Formula  Space group  observed  Theory  Bulk modulus [GPa]
Al8SiO14  Cm  -  r²SCAN  184
Ir4MgZnAl2 intermetallic  I4/mmm  -  GGA-PBEsol  225
Zr7Pt3  P63mc  -  r²SCAN  114
Cr23C6-type Fe23B6  Fm-3m  -  r²SCAN  191
YIrAl4Si2 (yttrium iridium aluminum silicide)  P4/mmm  -  r²SCAN  112
Sb16Se21S3  P-1  -  r2SCAN+rVV10  26
iseite (Mn2Mo3O8)  -  -  r2SCAN+U  173
Sr2ZnAs2 (strontium zinc arsenide)  Cmc21  -  r2SCAN+rVV10  48
Mn2RhPt intermetallic  I4/mmm  -  r²SCAN  165
NbRuSi  Ima2  -  r²SCAN  243
Sr2YMoO6 (strontium yttrium molybdenum oxide)  C2/m  -  r2SCAN+U  146
GaAlBi2  I-42d  -  DFT-LDA  46
FeAl2Si2 (iron aluminum silicide)  C2/m  -  r²SCAN  120
C7H9LiO9S  P-1  -  r2SCAN+rVV10  23
monoclinic ZrO2  P21/c  bulk modulus 159 GPa (powder, 298 K, synchrotron X-ray diffraction under hydrostatic pressure)  r²SCAN  189
TiNb5C5 (titanium niobium carbide)  C2/m  -  r²SCAN  269
Na4TiO4 (sodium titanium oxide)  Cmcm  -  r²SCAN  64
Th2AlC2 (thorium aluminum carbide)  I4/mmm  -  r²SCAN  124
Au3Ge2Sb2  C2/m  -  r²SCAN  73
Cu2Al2TeS3  C2  -  r²SCAN  77
BaCaO2 (barium calcium oxide)  P4/mmm  -  DFT-LDA  99
Ti4PdB6 (titanium palladium boride)  P-6m2  -  r²SCAN  224
C12H12CdI2N2  C2/c  -  r2SCAN+rVV10  12
Ti2SnGeO8  Cmmm  -  r²SCAN  228